{"compound": "TlAgB2Se4", "space_group": "P2/m, #10", "method": "r²SCAN+rVV10", "ΔEf [eV/atom]": -0.15}
{"compound": "Ba2N", "space_group": "R-3m", "method": "PBEsol", "mean density of states in a window of roughly ±0.2 eV centred on EF [states/eV per atom]": 0.668, "mean carrier speed at the Fermi energy [10⁵ m/s]": 2.781, "orientationally averaged unscreened plasma frequency [eV]": 2.234, "unscreened plasma energy in the basal plane [eV]": 2.626, "ωp ∥ c [eV]": 1.087, "direction-averaged resistivity scaling figure of merit (ρ0λ) [10⁻¹⁶ Ω m²]": 29.34}
{"compound": "InTe", "space_group": "P6_3/mmc, #194", "method": "r2SCAN", "DOS effective mass of electrons mde [mₑ]": 0.61, "electron effective mass in the lightest direction [mₑ]": 0.22, "heaviest principal electron mass [mₑ]": 0.31, "energy separation to the next conduction band at the CBM [eV]": 0.70, "hole density-of-states effective mass [mₑ]": 0.49, "hole effective mass in the lightest direction [mₑ]": 0.10, "experiment": "InTe (tetragonal, I4/mcm): electron mass 0.09 m_e, hole mass 0.26 m_e"}
{"compound": "Cu3Au-type ScPt3", "system": "+4.5% uniaxial deformation along [001]", "method": "LDA", "cell volume per atom [Å³ per atom]": 15.4, "experiment": "unstrained ScPt3 (Pm-3m): volume 15.45 Å³/atom (diffraction)"}
{"compound": "LiAlS2", "space_group": "P4_12_12, #92", "method": "HSE06", "calculated energy band gap [eV]": 4.86}
{"compound": "Bi2O2S", "space_group": "Pnnm, #58", "method": "HSE06", "calculated minimum vertical gap between the valence and conduction bands [eV]": 1.99}
{"compound": "zircon-type YAsO4", "space_group": "I41/amd", "method": "PBEsol", "crystallographic density Dx [g/cm³]": 4.786, "average nearest-neighbor distance [Å]": 1.813, "unit-cell parameter a [Å]": 7.082, "lattice parameter c [Å]": 6.304, "mean As-site bond distance (CN = 4) [Å]": 1.717, "experiment": "density 4.87 g/cm³ (chernovite), a = 7.044, c = 6.248 Å (zircon)"}
{"compound": "Au", "method": "r2SCAN", "mean density of states in a window of roughly ±0.2 eV centred on EF [states/eV per atom]": 0.272, "mean carrier speed at the Fermi energy [10⁵ m/s]": 14.25}